{"formula": "monoclinic gadolinium molybdate (Gd2Mo3O12)", "sg": "C2/c", "xc": "r2SCAN+U+rVV10, quasi-harmonic to first order, at constant pressure, with the electrons' part, if any", "Cp(300 K) from r2SCAN+U [J/(mol K)]": 316}
{"formula": "triclinic Cu₅O₂(AsO₄)₂", "sg": "P-1", "xc": "r2SCAN+U, quasi-harmonic to first order, at constant pressure, with the electrons' part, if any", "Cp(300 K) from r2SCAN+U [J/(mol K)]": 323}
{"formula": "triclinic ZnNi₉O₁₀", "sg": "P-1", "xc": "r2SCAN+U, quasi-harmonic to first order, at constant pressure, with the electrons' part, if any", "Cp(300 K) from r2SCAN+U [J/(mol K)]": 414}
{"formula": "6H-Ba₃Cr₂MoO₉", "xc": "r2SCAN+U, quasi-harmonic to first order, at constant pressure, with the electrons' part, if any", "Cp(300 K) from r2SCAN+U [J/(mol K)]": 300}
{"formula": "α-copper(II) iodate (Cu(IO3)2)", "xc": "r2SCAN+U, quasi-harmonic to first order, at constant pressure, with the electrons' part, if any", "Cp(300 K) from r2SCAN+U [J/(mol K)]": 178.2}
{"formula": "orthorhombic BaCu₃O₄", "sg": "Cmmm", "xc": "r2SCAN+U, quasi-harmonic to first order, at constant pressure, with the electrons' part, if any", "Cp(300 K) from r2SCAN+U [J/(mol K)]": 166.4}
{"formula": "tetragonal AlTiSbO₆", "sg": "P4₂nm", "xc": "r2SCAN+U, quasi-harmonic to first order, at constant pressure, with the electrons' part, if any", "Cp(300 K) from r2SCAN+U [J/(mol K)]": 158.4}
{"formula": "tetragonal Li₂FeScO₄", "sg": "I-4m2", "xc": "r2SCAN+U, quasi-harmonic to first order, at constant pressure, with the electrons' part, if any", "Cp(300 K) from r2SCAN+U [J/(mol K)]": 158.4}
{"formula": "cubic SrCu₃O₄", "sg": "Pm-3n", "xc": "r2SCAN+U, quasi-harmonic to first order, at constant pressure, with the electrons' part, if any", "Cp(300 K) from r2SCAN+U [J/(mol K)]": 167.2}
{"formula": "alpha-manganese orthosilicate (Mn2SiO4)", "xc": "r2SCAN+U, quasi-harmonic to first order, at constant pressure, with the electrons' part, if any", "Cp(300 K) from r2SCAN+U [J/(mol K)]": 128.8, "observed": "heat capacity 129.9 J/(mol K) (298.15 K, evaluated table of thermochemical data)"}
{"formula": "cubic Cr₄SiSe₈", "sg": "F-43m", "xc": "r2SCAN+U, quasi-harmonic to first order, at constant pressure, with the electrons' part, if any", "Cp(300 K) from r2SCAN+U [J/(mol K)]": 304}
{"formula": "monoclinic Mg₂NiO₃", "sg": "C2/m", "xc": "r2SCAN+U, quasi-harmonic to first order, at constant pressure, with the electrons' part, if any", "Cp(300 K) from r2SCAN+U [J/(mol K)]": 115.8}
{"formula": "rhombohedral BeFeSiO₄", "sg": "R3", "xc": "r2SCAN+U, quasi-harmonic to first order, at constant pressure, with the electrons' part, if any", "Cp(300 K) from r2SCAN+U [J/(mol K)]": 111.3}
{"formula": "monoclinic Sr₂GdMoO₆", "sg": "P2₁/c", "xc": "r2SCAN+U, quasi-harmonic to first order, at constant pressure, with the electrons' part, if any", "Cp(300 K) from r2SCAN+U [J/(mol K)]": 209}
{"formula": "monoclinic BaSrTh₂V₄O₁₂", "sg": "Pm", "xc": "r2SCAN+U, quasi-harmonic to first order, at constant pressure, with the electrons' part, if any", "Cp(300 K) from r2SCAN+U [J/(mol K)]": 404}
{"formula": "orthorhombic MgFeTi₄O₁₀", "sg": "Amm2", "xc": "r2SCAN+U, quasi-harmonic to first order, at constant pressure, with the electrons' part, if any", "Cp(300 K) from r2SCAN+U [J/(mol K)]": 301}
{"formula": "CaWO4", "sg": "I41/a", "xc": "r2SCAN+U, quasi-harmonic to first order, at constant pressure, with the electrons' part, if any", "Cp(300 K) from r2SCAN+U [J/(mol K)]": 114.0, "observed": "heat capacity 27.9 cal/(mol K) (292 to 322 K)"}
{"formula": "AlWO4", "sg": "P21/c", "xc": "r2SCAN+U, quasi-harmonic to first order, at constant pressure, with the electrons' part, if any", "Cp(300 K) from r2SCAN+U [J/(mol K)]": 103.8}
{"formula": "Pb2MoO4", "sg": "P-421c", "xc": "r2SCAN+U, quasi-harmonic to first order, at constant pressure, with the electrons' part, if any", "Cp(300 K) from r2SCAN+U [J/(mol K)]": 145.6}
{"formula": "rhombohedral NiSnF₆", "sg": "R-3", "xc": "r2SCAN+U, quasi-harmonic to first order, at constant pressure, with the electrons' part, if any", "Cp(300 K) from r2SCAN+U [J/(mol K)]": 167.2}
{"formula": "monoclinic BaCu₂O₄", "sg": "C2/m", "xc": "r2SCAN+U, quasi-harmonic to first order, at constant pressure, with the electrons' part, if any", "Cp(300 K) from r2SCAN+U [J/(mol K)]": 136.5}
{"formula": "orthorhombic YMoO₃", "sg": "Pnma", "xc": "r2SCAN+U, quasi-harmonic to first order, at constant pressure, with the electrons' part, if any", "Cp(300 K) from r2SCAN+U [J/(mol K)]": 100.0}
{"formula": "NiVF6", "sg": "R-3", "xc": "r2SCAN+U, quasi-harmonic to first order, at constant pressure, with the electrons' part, if any", "Cp(300 K) from r2SCAN+U [J/(mol K)]": 164.8}
{"formula": "rhombohedral Sr₉Ni₇O₂₁", "sg": "R-3c", "xc": "r2SCAN+U, quasi-harmonic to first order, at constant pressure, with the electrons' part, if any", "Cp(300 K) from r2SCAN+U [J/(mol K)]": 740}